Ir3Co4Ti (space group I4/mmm, No. 139), P = 9 GPa by r2SCAN (remark: doubtful: it relaxed to a cell whose proportions differ from the given one's by over 8%) -> volume 12.6 Å³/atom
MoMg2O5 (space group Cmcm, No. 63), P = 15 GPa by PBEsol -> volume 10.7 Å³/atom
CsMnP4O12 (space group P21) by r²SCAN+U -> Curie Weiss temperature -1.2 K
C10H8CoN2S2 (space group C2/c, No. 15) by r²SCAN+rVV10 -> electron mass (at 16° from [10−1]) 32 m_e, electron mass (at 20° from [101]) 45 m_e, electron mass (along b) 48 m_e
MoIn6O12 (space group R-3, No. 148), (10-11) facet, InO2 termination above In by r2SCAN -> filled surface states above valence top 0.48 eV, tensile surface stress averaged over directions -1.2 N/m
EuCeTe6 (space group Amm2, No. 38) by r²SCAN+rVV10 -> calculated band gap 0.00 eV
K2Os3O5Cl7 (space group C2/c) by r2SCAN -> states at the Fermi level per eV per atom of its element (Os 5d) 0.31, states at the Fermi level per eV per atom of its element (O 2p) 0.095, states at the Fermi level per eV per atom of its element (Cl 3p) 0.022
Ca2ZnN2 (space group C2/m) by HSE06 -> calculated band gap 1.32 eV; vs experiment: Ca2ZnN2 (crystalline Ca2ZnN2, I4/mmm): band gap 1.6 eV (powder)
BiAgTe2 (space group R-3m, No. 166) by r²SCAN + spin-orbit coupling (remark: The undoped crystal's own electrons and holes change the coefficient by 10 μV/K or more up to 10²⁰ per cm³ at 300 K, up to 10²⁰ at 600 K and up to 10²¹ at 900 K, and the second set's often at heavier doping and lower temperature too. Those values hang on the overlap, and on giving electrons and holes the same relaxation time. r2SCAN can close a real gap. HSE06 gives these bands a gap of 0.15 eV) -> undoped carriers of each sign (300 K) 2.8e+19 per cm³, undoped carriers of each sign (600 K) 8.2e+19 per cm³, undoped carriers of each sign (900 K) 1.7e+20 per cm³
Sc2MnFeGe2C (space group Cm) by r2SCAN -> field gradient Vzz (C) -2.15 ×10²¹ V/m², field gradient's asymmetry (C) 0.40
AlPt3Mg2 (space group P-3m1, No. 164) by r2SCAN -> mean Bader charge (Mg) 1.64 e, mean Bader charge (Pt) -1.78 e, mean Bader charge (Al) 2.08 e
orthorhombic GaLiSe2 by vdW-DF2 -> formation energy -0.96 eV/atom
LaLuAg2Cu2Zn6 (space group Imm2), +0.8% biaxial strain in the (010) plane by HSE06 -> volume 18.0 Å³/atom
Rh (100)–1L-GeS interface by r²SCAN+rVV10 with HSE06 band edges (remark: the sheet didn't stay whole; this method failed a lab check: a barrier's change between two contacts, against spectra) -> electron barrier 0.657 eV, hole barrier 1.743 eV
Na3Li(SO4)2·6H2O (space group R3c) by vdW-DF3-opt2 -> volume 9.5 Å³/atom
CsOsHCl6 (space group P-1) by r²SCAN+rVV10 -> sizes of spin moments (with spin-orbit coupling, Os) 1.06 μB
AcCl3 (space group P63/m, No. 176), Sr_Ac by DD-RSH-CAM (remark: further charges may be stable) -> transition level above valence band (+1/-1) 1.62 eV, transition level below conduction band (+1/-1) 6.33 eV
rhombohedral La4Ti3O12 (10-14)/TiO2 (112) (I41/amd) heterojunction by r²SCAN+rVV10 with HSE06 band edges -> valence offset (film less substrate) 0.06 eV, conduction offset (film less substrate) 0.96 eV
P63/mmc MnBi(10-10) on F-43m ZrCoBi(110) by r²SCAN+rVV10 -> shortest distance across 2.66 Å, interface dipole 0.53 eV
TiNbCN (space group Pmm2) by MACE-MPA-0 (machine-learned potential) (remark: without LO-TO splitting) -> highest zone-center phonon frequency 531 cm-1
MnVO5P (space group P-1, No. 2) by r²SCAN+U -> highest phonon frequency 1130 cm-1, highest longitudinal phonon frequency at gamma 1128 cm-1, mean phonon frequency 456 cm-1, Debye temperature of the mean phonon frequency 874 K, widest phonon gap 298 cm-1, zero point energy 84.7 meV/atom
rhombohedral Al2O3 (01-12) with an orthorhombic TiSi (210) overlayer by r²SCAN+rVV10 -> shortest distance across 2.09 Å, interface dipole 0.93 eV
InAl4P5 (space group R3m), at 4.5 GPa by HSE06 -> lowest optical phonon at the zone centre (negative if imaginary) 52.38 cm⁻¹
RhMgAgF6 (space group P-31c, No. 163) by r2SCAN -> mean Bader charge (Ag) 0.86 e, mean Bader charge (Mg) 1.79 e, mean Bader charge (Rh) 1.64 e, mean Bader charge (F) -0.72 e